DFT results

GaPO4 (C2221) | r2SCAN meta-GGA | electronic permittivity: 2.46 | ionic permittivity: 2.27 | refractive index: 1.57 | birefringence: 0.008 | reflectance below the gap: 0.049 | electronic polarisability: 6.53 Å³ per formula unit; vs observed: GaPO4 (P3121): electronic permittivity 2.57 (optical); GaPO4 (quartz type, P3121): refractive index 1.603 (at 589 nm)
h-LiBH4 | r2SCAN meta-GGA (remark: has imaginary modes) | electronic permittivity: 2.36 | refractive index: 1.54 | birefringence: 0.033 | reflectance below the gap: 0.045 | electronic polarisability: 4.08 Å³ per formula unit | highest polar longitudinal frequency: 2562 cm-1